Simulation summary

At the r2SCAN+U level, triclinic Na2Ni3O7 [P-1, No. 2] shows a volume of 10.7 Å³ per atom. At the r2SCAN+rVV10 level, tetragonal Cu8Ge [I4/mmm, No. 139] shows a volume of 11.7 Å³ per atom. According to r2SCAN+rVV10, triclinic C12H8AgN3O3S [P-1, No. 2] has a volume of 10.4 Å³ per atom. At the r2SCAN+rVV10 level, C11H14N2O5 [P21] shows a volume of 8.8 Å³ per atom. At the DFT-PBEsol level, tetragonal SrNiSi [P4/nmm, No. 129] shows a volume of 22.4 Å³ per atom. According to DFT-r2SCAN, Pd5Pt6Ag [Immm] has a volume of 15.2 Å³ per atom. At the r2SCAN+rVV10 level, monoclinic Ag3PS4 [Cm, No. 8] shows a volume of 20.9 Å³ per atom. In experiments on Ag3PS4 (Pmn21), the volume is 21.32 Å³/atom (diffraction). At the PET-MAD-S 1.6 (machine-learned potential) level, tetragonal K2MgGeS4 [I-42m, No. 121] shows a volume of 23.9 Å³ per atom. According to MACE-MPA-0 (machine-learned potential), Cu2GeSe3 [Cm] has a volume of 22.4 Å³ per atom. Experimentally, Cu2GeSe3 (Cc) has a volume of 21.48 Å³/atom (293 K, diffraction). At the DFT-r2SCAN level, WFeB3 [Cmcm] shows a volume of 8.5 Å³ per atom. According to DFT-HSE06, monoclinic Ta2CoMo6 [C2/m, No. 12] has a volume of 15.7 Å³ per atom. According to DFT-r2SCAN, PdAu15 [P-6m2] has a volume of 17.4 Å³ per atom.